DFT results

At the DFT-PBEsol level, ordered Ca₃Al₁.₅Ga₀.₅As₄ in P1 shows a volume of 23.6 Å3/atom. According to hybrid DFT (HSE06), Pb7Bi2 in P-31m (-1.6% biaxial strain in the (0001) plane) has a volume of 30.5 Å3/atom. At the DFT (r2SCAN) level, Ag₃Te₄Zr in P4̄3m shows a volume of 33.4 Å3/atom. According to PET-OMAD-S (machine-learned potential), wurtzite OZn in P6₃mc has a volume of 11.8 Å3/atom. In experiments on OZn (P63mc), the volume is 11.90 Å³/atom (293 K, diffraction). At the DFT-PBEsol level, Al5P2AsSb2 in R3m shows a volume of 24.3 Å3/atom. At the DFT (r2SCAN) level, La₃Mg₂O₉Ta in P2₁/c shows a volume of 12.7 Å3/atom. According to DFT (r2SCAN), Co3Ga3O8 in R-3m has a volume of 10.2 Å3/atom. At the DFT (r2SCAN) level, YScNi2Al4 in Amm2 shows a volume of 16.7 Å3/atom. According to rVV10, S₂Se₃Sn₃Te in P3m1 has a volume of 26.8 Å3/atom. According to DFT (r2SCAN), CaZn5 in P6/mmm has a volume of 17.0 Å3/atom. At the DFT (r2SCAN) level, Al₃Au₄Sc₂ in Cmce shows a volume of 17.9 Å3/atom. According to r²SCAN+rVV10, C₁₂H₄N₂S₂ in P1̄ has a volume of 12.0 Å3/atom. In experiments on C12H4N2S2 (P-1), the volume is 12.47 Å³/atom (150 K, diffraction). At the DFT (r2SCAN) level, CaAgZn2Al2 in P-3m1 shows a volume of 19.1 Å3/atom. At the SevenNet-l3i5 (machine-learned potential) level, MoNb₄Ta₂W₅ in Cm shows a volume of 17.1 Å3/atom. According to DFT (r2SCAN), ramsdellite TiO2 in Pnma (+2.4% biaxial strain in the (100) plane) has a volume of 11.7 Å3/atom. In the lab, unstrained TiO2 (Pnma) shows a volume of 11.43 Å³/atom (diffraction). At the r²SCAN+U level, Cs₂O₁₄Pu₃Te₂ in P1̄ shows a volume of 19.4 Å3/atom.